Computed values

Calculations on CuSbS (Pmn2_1) with DFT (PBEsol) yield a vL (polycrystal) of 4.296 km s⁻¹, a transverse acoustic velocity vT in polycrystalline form of 1.926 km s⁻¹ and an elastic Debye temperature θD of 242.6 K.

Calculations on BiPb2Zn2AsSb2 (P1) with DFT (PBEsol) yield a vL (polycrystal) of 3.043 km s⁻¹, a transverse acoustic velocity vT in polycrystalline form of 1.554 km s⁻¹ and an elastic Debye temperature θD of 164.3 K.

Calculations on Al3GaAsPSb2 (Cm) with HSE06 hybrid DFT yield a vL (polycrystal) of 5.381 km s⁻¹, a transverse acoustic velocity vT in polycrystalline form of 3.102 km s⁻¹ and an elastic Debye temperature θD of 349.5 K.

With PET-OMat-S (machine-learned potential), we obtain for the Nb-Ni compound NbNi5 (F-43m) a vL (polycrystal) of 6.118 km s⁻¹, a transverse acoustic velocity vT in polycrystalline form of 3.307 km s⁻¹ and an elastic Debye temperature θD of 480.9 K.

Calculations on NbIrSi (niobium iridium silicide) (F-43m) with PET-OMat-S (machine-learned potential) yield a vL (polycrystal) of 5.769 km s⁻¹, a transverse acoustic velocity vT in polycrystalline form of 3.063 km s⁻¹ and an elastic Debye temperature θD of 391.9 K.

Calculations on Hf2InN (hafnium indium nitride) (R3m) with DFT (PBEsol) yield a vL (polycrystal) of 4.821 km s⁻¹, a transverse acoustic velocity vT in polycrystalline form of 2.821 km s⁻¹ and an elastic Debye temperature θD of 366.4 K.

Calculations on cubic tin monotelluride with DFT (PBEsol) yield a vL (polycrystal) of 3.708 km s⁻¹, a transverse acoustic velocity vT in polycrystalline form of 2.197 km s⁻¹ and an elastic Debye temperature θD of 231.2 K. In experiments on it, the longitudinal speed of sound is 3.23 km/s (298 K), the transverse speed of sound is 1.75 km/s (ultrasonic pulse echo) and the Debye temperature is 132 K (cubic).

Calculations on the Pt-Al-Sn compound PtAlSn (F-43m) with PET-OMat-S (machine-learned potential) yield a vL (polycrystal) of 3.750 km s⁻¹, a transverse acoustic velocity vT in polycrystalline form of 1.450 km s⁻¹ and an elastic Debye temperature θD of 179.8 K.

With DFT (PBEsol), we obtain for Np (P4/nmm) a vL (polycrystal) of 3.908 km s⁻¹, a transverse acoustic velocity vT in polycrystalline form of 2.101 km s⁻¹ and an elastic Debye temperature θD of 268.1 K. In experiments on Np (Pnma), the longitudinal speed of sound is 3.34 km/s (polycrystal, 298 K, Ultrasonic pulse overlap) and the transverse speed of sound is 2 km/s (polycrystal, 298 K, Ultrasonic pulse overlap). In experiments on Np (α, Pnma), the Debye temperature is 188 K.

With DFT (PBEsol), we obtain for the Pt-Rh-Ni-Al compound PtRh3Ni2Al6 (I4mm) a vL (polycrystal) of 6.064 km s⁻¹, a transverse acoustic velocity vT in polycrystalline form of 3.177 km s⁻¹ and an elastic Debye temperature θD of 451.3 K.